1. La4SrON4 (I4/m, #87): r2SCAN with spin–orbit coupling (remark: The undoped crystal's own electrons and holes change the coefficient by 10 μV/K or more up to 10¹⁸ per cm³ at 600 K and up to 10¹⁹ at 900 K, and the second set's often at heavier doping and lower temperature too. Those values, of which some even have their sign reversed, hang on the gap, and on giving electrons and holes the same relaxation time. r2SCAN usually makes a gap too narrow. HSE06 gives these bands a gap of 1.31 eV) σa/τ (undoped, 600 K) 0.0070 ×10¹⁸ per Ω m s, σa/τ (undoped, 900 K) 0.15 ×10¹⁸ per Ω m s, σcc/τ at zero doping and T = 600 K 0.015 ×10¹⁸ per Ω m s, σcc/τ at zero doping and T = 900 K 0.31 ×10¹⁸ per Ω m s
2. SnAuYS3 (Cmcm, #63): DFT-r2SCAN elastic stiffness C11 78.4 GPa, elastic stiffness C12 30.4 GPa, elastic stiffness C13 31.3 GPa, elastic stiffness C22 55.0 GPa, elastic stiffness C23 28.4 GPa, elastic stiffness C33 153 GPa
3. Mn2Ta Laves phase, (10-10) face, half a plane of Mn termination above 2 Mn and 2 Ta: DFT-r2SCAN electron work function 4.17 eV
4. CoSi (cobalt monosilicide) (Pnma, #62), -0.5% uniaxial strain along [010]: DFT-PBEsol DOS near EF (about ±0.2 eV) 0.597 states/eV per atom, strain energy Es 0.081 meV atom⁻¹, axial stress under uniaxial loading (tensile positive) -0.419 GPa
5. BaCaPtSi3 (Fmmm): DFT-r2SCAN modulus of the calcium nuclear quadrupole coupling e²Qq/h 1.38 MHz, highest NQR transition frequency for Ca 0.292 MHz
6. Cd2BiKF8 (Pmmm, #47): r2SCAN shifted to the HSE06 gap with spin–orbit coupling refractive index na at 589 nm 1.66, refractive index nb at 589 nm 1.68, refractive index n in the crystallographic c direction at λ = 589 nm 1.68
7. CI3F (Pnma): r2SCAN+D3(BJ) ΔHf -0.27 eV atom⁻¹
8. La2Sb2O7 (P1, #1): DFT-r2SCAN elastic stiffness C44 52.5 GPa, elastic stiffness C55 53.8 GPa, elastic stiffness C66 57.5 GPa, elastic stiffness C14 -2.3 GPa, elastic stiffness C15 -7.6 GPa, elastic stiffness C16 -2.9 GPa
9. K4RbF5 (C2/m, #12): DFT-PBEsol lowest q = 0 optical phonon frequency ν_opt (minus sign if imaginary) 69.92 1/cm
10. NbPt2 (Immm), -0.8% biaxial strain in the (001) plane: PET-MAD-S 1.6 (machine-learned potential) atomic volume 15.8 Å3/atom [measured: unstrained NbPt2 (Immm): volume = 15.60 Å³/atom (diffraction)]
11. Th2Al16Cu12TlNaO48 (F23, #196): DFT-r2SCAN B0 229 GPa
12. Al2O3 (aluminium oxide), Ni(i) diffusion, θ-phase, net charge 0: RPA+ on r2SCAN's orbitals (remark: this method missed its lab check) barrier height for migration in the [0 1 0] direction 0.42 eV